Simulation summary

We ran PBEsol+DMFT on MgVBr6 (R-3, #148) (-3% biaxial strain in the (0001) plane) and found that its γ is 67.552 mJ/(mol K²).
We ran PBEsol+DMFT on Ta2NbS6 (P-31m, #162) and found that its γ is 11.961 mJ/(mol K²).
When Ru7Pd (Im-3m, #229) is calculated with PBEsol+DMFT, the γ is 53.864 mJ/(mol K²).
When ZrCoC(10-10) surface (P-62m, #189) (5.1 Å film) is calculated with PBEsol+DMFT, the γ is 11.997 mJ/(mol K²).
We ran PBEsol+DMFT on Hf2NbSnS8 (P2/m, #10) and found that its γ is 9.96 mJ/(mol K²).
When HfTiIr6 (Fm-3m, #225) is calculated with PBEsol+DMFT, the γ is 13.624 mJ/(mol K²).
We ran PBEsol+DMFT on V2Al (I4/mmm, #139) and found that its γ is 8.175 mJ/(mol K²).
We ran PBEsol+DMFT on Fe5NiAl6 (Cmmm, #65) and found that its γ is 59.63 mJ/(mol K²).
When PdNi5(11-20) surface (P-6m2, #187) (3.8 Å film) is calculated with PBEsol+DMFT, the γ is 257.16 mJ/(mol K²).
When Au5Co (Cmmm, #65) (on the lattice of Ir5Co) is calculated with PBEsol+DMFT, the γ is 27.738 mJ/(mol K²).
We ran PBEsol+DMFT on Ti3AlC (Pm-3m, #221) (+1.2% biaxial strain in the (001) plane) and found that its γ is 8.025 mJ/(mol K²).
We ran PBEsol+DMFT on RuCo3Ni3 (R3m, #160) and found that its γ is 93.94 mJ/(mol K²).
We ran PBEsol+DMFT on Ti2Pt3 (Immm, #71) and found that its γ is 12.385 mJ/(mol K²).
When Hf2V2C3N (Pmmm) is calculated with PBEsol+DMFT, the γ is 8.760 mJ/(mol K²).
We ran PBEsol+DMFT on the (100) surface of SrCo2Ga2 (I4/mmm) (6.2 Å film) and found that its γ is 48.965 mJ/(mol K²).
When Fe3In2 (R-3m, #166) is calculated with PBEsol+DMFT, the γ is 118.70 mJ/(mol K²).
When Li3PtPd8 (R-3m, #166) is calculated with PBEsol+DMFT, the γ is 15.40 mJ/(mol K²).
When CoPdP(100) surface (P4/nmm, #129) (5.3 Å film) is calculated with PBEsol+DMFT, the γ is 4.503 mJ/(mol K²).
When TiNiAl3 (Cmcm, #63) is calculated with PBEsol+DMFT, the γ is 10.050 mJ/(mol K²).
When Co7Pt6 (R-3m, #166) is calculated with PBEsol+DMFT, the γ is 282.8 mJ/(mol K²).
When D019 Ni3In is calculated with PBEsol+DMFT, the γ is 28.444 mJ/(mol K²). In the lab, Ni3In (P63/mmc) shows a Sommerfeld coefficient of 51.6 mJ/(mol K²) (with the phonons' share taken from Ni₃Sn, at a low temperature, from the heat capacity, on a sintered polycrystal).
When YNiSi2 (Amm2) is calculated with PBEsol+DMFT, the γ is 5.308 mJ/(mol K²).
When Ti2FeGa (F-43m) (on the lattice of Mn2FeGa) is calculated with PBEsol+DMFT, the γ is 15.272 mJ/(mol K²).
We ran PBEsol+DMFT on Sr2NbO4 (I4/mmm, #139) and found that its γ is 13.265 mJ/(mol K²).
When NbTiPtSe6 (P3m1, #156) is calculated with PBEsol+DMFT, the γ is 8.784 mJ/(mol K²).
When FeSi2 (Fm-3m) is calculated with PBEsol+DMFT, the γ is 9.846 mJ/(mol K²).
When TiVHf2S8 (P-3m1) is calculated with PBEsol+DMFT, the γ is 35.76 mJ/(mol K²).
When LaRh3B2 (P6/mmm, #191) is calculated with PBEsol+DMFT, the γ is 7.500 mJ/(mol K²). Experiment gives it a Sommerfeld coefficient of 11.82 mJ/(mol K²) (from the heat capacity, on a polycrystal).
We ran PBEsol+DMFT on MnFeSi2 (P21, #4) and found that its γ is 14.824 mJ/(mol K²).
When Nb3In (Cmmm, #65) is calculated with PBEsol+DMFT, the γ is 10.160 mJ/(mol K²).
When Co5Ag3 (Pmm2, #25) is calculated with PBEsol+DMFT, the γ is 242.16 mJ/(mol K²).
We ran PBEsol+DMFT on Ti2SnC MAX phase and found that its γ is 5.200 mJ/(mol K²).